Calculated properties

Ta2NbB6 (P6/mmm); GGA-PBEsol; phonon-limited resistivity at 300 K 10.1 μΩ cm
Ni2PtBi6 (P-31m); r²SCAN+rVV10; absorption of a small sphere in water (400 to 700 nm) 11 μm²/μm³; absorption of a small sphere in water (700 to 1350 nm) 2.9 μm²/μm³
orthorhombic barium disilicide, under biaxial strain of -0.8% in the (010) plane; SG4; energy relative to the unstrained cell 0.799 meV/atom; mean in-plane stress, positive in tension -0.556 GPa
Bi2TeO5(100) with a PaAs2(001) overlayer; r²SCAN+rVV10 (remark: this method failed a lab check: work of separation); work of separation 0.762 J/m²
non-crystalline Zn0.4Al0.31Ga0.29O1.3; r²SCAN+rVV10 (remark: a learned potential made the glass); electronic dielectric constant 3.34; static dielectric constant 10.4
La2O2S (P63/mmc), at 600 K; r²SCAN; frequency below which heat is carried in 100 nm grains (50%) 76 cm-1; frequency below which heat is carried in 100 nm grains (90%) 158 cm-1
Sc8IrAu2 (C2/m), 193Ir Mössbauer spectrum; r²SCAN; isomer shift against Ir metal (Ir) 2.36 mm/s
Ti2SiC MAX phase; linear response in r²SCAN; electron-phonon coupling λ 0.37
KLaUS4 (Imma); r²SCAN+rVV10 shifted to the HSE06 gap; refractive index at 589 nm (along a) 2.25; refractive index at 589 nm (along b) 2.09; refractive index at 589 nm (along c) 2.14
SiF4 (I-43m), at 4 GPa; DD-r²SCANH; calculated smallest direct gap 15.90 eV
TlCuPaTe3 (Cmcm); r²SCAN+rVV10 shifted to the HSE06 gap; calculated onset above band gap 0.17 eV; onset of direct absorption at 10 per μm 2.98 eV; direct absorption at 589 nm 3.0 per μm; efficiency of an ideal solar cell 0.5 μm thick by direct absorption 19.1 %
Cs5Bi2At (I4/mcm); r²SCAN+rVV10; electrons per atom (filled shells, Cs 5p) 6.0; band centre from the valence band top (filled shells, Cs 5p) -10.16 eV; electrons per atom (filled shells, Bi 6s) 1.8; band centre from the valence band top (filled shells, Bi 6s) -9.65 eV; electrons per atom (filled shells, Bi 6p) 4.3; band centre from the valence band top (filled shells, Bi 6p) -0.94 eV
monoclinic zirconium dioxide, defect pair of substitutional Ga on the Zr site and substitutional Ge on the Zr site; r²SCAN (remark: the host may rearrange around Ga_Zr–Ge_Zr(+1); the host may rearrange around Ga_Zr–Ge_Zr(+2); a level of Ga_Zr–Ge_Zr may be missing); transition level above valence band (+2/+1) -0.22 eV
vertical ZrSeS/HfS3 heterostructure of monolayers; r²SCAN+rVV10; binding energy 15.13 meV/Å²; spacing 3.337 Å; interface dipole 0.103 eV
YPdSi (Pmmn); r²SCAN; states at the Fermi level 0.29 per eV per atom
Sr2CrUO6 (P21/c); r²SCAN+U shifted to the HSE06 gap; refractive index at long wavelengths 2.06; electronic permittivity 4.26; refractive index at 589 nm 2.11; birefringence at long wavelengths 0.013; birefringence at 589 nm 0.014; Abbe number 30
copper zinc silicon sulfide (Pmn2_1), at p = 10 GPa; r²SCAN; volume 16.3 Å³/atom; vs expt.: Cu2ZnSiS4 (Pmn21) at ambient pressure: volume 18.26 Å³/atom (296 K, diffraction)
HfZr3Se8 (R-3m); r²SCAN+rVV10; shear modulus 17.1 GPa; Young's modulus 43.8 GPa; Poisson ratio 0.28; density 5.72 g/cm³; hydrostatic bulk modulus 26.7 GPa; universal anisotropy index 10
SrIn(PO4)2 (C2/m); r²SCAN (remark: metallic, and in good metals electrons carry most of the heat); bulk over shear modulus 1.84; longitudinal sound speed 5.17 km/s; transverse sound speed 2.90 km/s; mean sound speed 3.23 km/s; Debye temperature 400 K; minimum lattice thermal conductivity 1.1 W/(m K)
Ca2Ge(100)/rhombohedral Ga2O3(0001) heterojunction; r²SCAN+rVV10 with HSE06 band edges; valence offset (film less substrate) 3.57 eV; conduction offset (film less substrate) -0.37 eV
calcium tellurate (Pbcn); r²SCAN; lattice thermal conductivity along a at 300 K by the Boltzmann equation in r2SCAN 4.98 W/(m K); lattice thermal conductivity along b at 300 K by the Boltzmann equation in r2SCAN 4.24 W/(m K); lattice thermal conductivity along c at 300 K by the Boltzmann equation in r2SCAN 7.73 W/(m K); free path beyond which half of the heat is carried at 300 K by the Boltzmann equation in r2SCAN 52.9 nm; mean lattice thermal conductivity with one isotope of each element at 300 K by the Boltzmann equation in r2SCAN 5.72 W/(m K); share of the heat-carrying phonons' scattering that is by four-phonon collisions at 300 K by the Boltzmann equation in r2SCAN 3.5 %
La2Pd4SnP3 (P-4m2); r²SCAN; nearest neighbours (Pd–P) 2.38 Å; nearest neighbours (Pd–Sn) 2.65 Å; nearest neighbours (La–P) 3.19 Å
chalcopyrite cadmium silicon arsenide, under biaxial strain of -1% in the (100) plane; PET-MAD-S 1.6 (machine-learned potential); lowest optical phonon at the zone centre (negative if imaginary) 51.76 cm⁻¹
Li3V5O10 (P1); r²SCAN+U; bulk modulus 98 GPa